First-principles data

Crystal	Space group	Case	Method	Remark	Result	expt.
ScPSe2S2	P-1	holes	HSE06 + spin-orbit coupling	-	peak τ-scaled power factor σS²/τ at room temperature 16 ×10¹⁰ W/(m K² s); peak τ-scaled power factor σS²/τ at 600 K 34 ×10¹⁰ W/(m K² s); peak τ-scaled power factor σS²/τ at 900 K 46 ×10¹⁰ W/(m K² s)	-
AgSbSe	Pnma	(010) surface, 4.3 Å film	r2SCAN meta-GGA	-	surface EA 4.62 eV	-
Sr2Au3Zn5 intermetallic	Ibam	-	r2SCAN meta-GGA	-	L* value 88; a* 1; b* value 0.00; chroma C* 1	-
Bi4InSe7 (bismuth indium selenide)	P-3m1	-	r2SCAN+rVV10	-	total DOS at the Fermi energy calculated with SOC 0.64 per eV per atom	-
ZnTa2O6	C2	-2.4% biaxial strain in the (001) plane	DFT (PBEsol)	-	strain energy per atom 11.57 meV/atom; average in-plane normal stress (+ tensile, − compressive) -5.849 GPa	-
BaSrAg2Te2F2	P4mm	H_{i} defect	HSE06 hybrid DFT	-	(+/−) defect level above the top of the valence band 1.17 eV; (+/−) defect level below the bottom of the conduction band 1.12 eV	-
K2MgWO2(PO4)2	P4_12_12	-	r2SCAN meta-GGA	-	energy above the convex hull 0.0 meV/atom; atomization energy per atom 5.48 eV per atom; density 3.71 g/cm^3; formation energy with SOC -2.570 eV per atom	-
tetragonal chalcocite (Cu2S)	-	valence-band holes	r2SCAN + spin-orbit coupling	The undoped crystal's own electrons and holes change the coefficient by 10 μV/K or more up to 10¹⁹ per cm³ at 900 K, and the second set's often at heavier doping and lower temperature too. Those values, of which some even have their sign reversed, hang on the gap, and on giving electrons and holes the same relaxation time. r2SCAN usually makes a gap too narrow	thermoelectric power at 600 K and a carrier density of 1e+18 cm⁻³ 782 μV K⁻¹; thermoelectric power at 600 K and a carrier density of 1e+19 cm⁻³ 589 μV K⁻¹; thermoelectric power at 600 K and a carrier density of 1e+20 cm⁻³ 392 μV K⁻¹; thermoelectric power at 600 K and a carrier density of 1e+21 cm⁻³ 202 μV K⁻¹	-
Mg2CdO2(SO4)	P-1	-	r2SCAN shifted to the HSE06 gap	-	lowest photon energy with direct absorption coefficient α_dir ≥ 1 μm⁻¹ 4.80 eV; calculated onset–gap separation (E_onset − E_gap) 0.10 eV; lowest photon energy with direct absorption coefficient α_dir ≥ 10 μm⁻¹ 5.92 eV; 589 nm absorption coefficient due to k-conserving transitions 0.00 per μm; photovoltaic efficiency limit of a 0.5 μm film from direct optical transitions 0.0 %	-
Ti4NiRh intermetallic	P4/mmm	-3% biaxial strain parallel to (001), zero out-of-plane strain	r2SCAN-L	doubtful: the average over energy may be far from the value at the Fermi level itself, and can even change the other way	N(E) within ~0.2 eV of EF 0.640 states/eV per atom	-
Sr2Hf3O8 (strontium hafnium oxide)	C2/m	n-type carriers	HSE06 + spin-orbit coupling	-	peak τ-scaled power factor σS²/τ at room temperature 10 ×10¹⁰ W/(m K² s); peak τ-scaled power factor σS²/τ at 600 K 27 ×10¹⁰ W/(m K² s); peak τ-scaled power factor σS²/τ at 900 K 44 ×10¹⁰ W/(m K² s)	-
IrAgCu2 intermetallic	P4/mmm	at 5 GPa	HISS	without LO-TO splitting	highest phonon wavenumber at q = 0 (without LO–TO splitting) 234 cm^-1	-
MnGa2Se4 (manganese gallium selenide)	I-42m	-	r2SCAN meta-GGA	-	pressure coefficient of the highest-frequency mode 3.6 cm-1/GPa; mode Grüneisen parameter of the highest-frequency phonon 0.54; lowest mode Grüneisen constant from 50 cm-1 upwards -0.5; bulk modulus B 41 GPa	MnGa2Se4 (low-pressure tetragonal phase, I-4): bulk modulus = 44 GPa (high-pressure X-ray diffraction)
PdS6I2	P-1	-	r2SCAN + spin-orbit coupling	-	r2SCAN band gap with spin-orbit coupling 0.79 eV	-
WMoRhAl5	P4/mmm	Zn substituting for Al (next to 6 Al, 2 Mo, 2 Rh and 2 W), 1 in 20	HSE06 hybrid DFT	-	N(E) within ~0.4 eV of EF 0.521 states/eV per atom	-
Ta3N5(110) with a Pt3Sn(111) overlayer	-	-	r2SCAN+rVV10	-	equilibrium interfacial distance d0 2.06 Å	-
SrAg2SnF8	P2/m	-	r2SCAN meta-GGA	-	mean atoms-in-molecules (AIM) charge on Ag 0.80 e; mean atoms-in-molecules (AIM) charge on Sr 1.74 e; mean atoms-in-molecules (AIM) charge on Sn 2.82 e; mean atoms-in-molecules (AIM) charge on F -0.77 e	-
Ba3BN3	P4/mmm	holes	HSE06 + spin-orbit coupling	-	thermoelectric power at 900 K and a carrier density of 1e+18 cm⁻³ 748 μV K⁻¹; thermoelectric power at 900 K and a carrier density of 1e+19 cm⁻³ 554 μV K⁻¹; thermoelectric power at 900 K and a carrier density of 1e+20 cm⁻³ 361 μV K⁻¹; thermoelectric power at 900 K and a carrier density of 1e+21 cm⁻³ 193 μV K⁻¹	-
Pb2NiPaS5 (lead nickel protactinium sulfide)	Cmc2_1	-	r2SCAN shifted to the HSE06 gap	-	calculated onset–gap separation (E_onset − E_gap) 0.06 eV; 589 nm absorption coefficient due to k-conserving transitions 2.2 per μm; photovoltaic efficiency limit of a 0.5 μm film from direct optical transitions 27.6 %	-
TaMoB3	Cmcm	-	r2SCAN meta-GGA	-	real part of the dielectric constant at a wavelength of 633 nm -14; imaginary permittivity ε″ at 633 nm 28	-
Na2AgNdI6 (sodium silver neodymium iodide)	R3	-	HSE06 hybrid DFT	4f levels left out	calculated lowest direct bandgap 4.09 eV; calculated band gap including spin-orbit coupling 3.66 eV; calculated direct band gap with SOC 3.82 eV	-
YZr3Rh4	R-3m	-	r2SCAN meta-GGA	-	elastic stiffness C11 218 GPa; elastic stiffness C12 122 GPa; elastic stiffness C13 93.8 GPa; elastic stiffness C33 112 GPa; elastic stiffness C44 48.5 GPa; elastic stiffness C14 7.9 GPa	-
Ga3AlAs2Sb2	Cmm2	-	PET-OMAD-S (machine-learned potential)	-	cell volume per atom 25.6 A^3/atom	-
TiRuCoCu intermetallic	Pmmm	-	PBEsol+SOC	-	magnetization M 0.33 Bohr magnetons per atom	-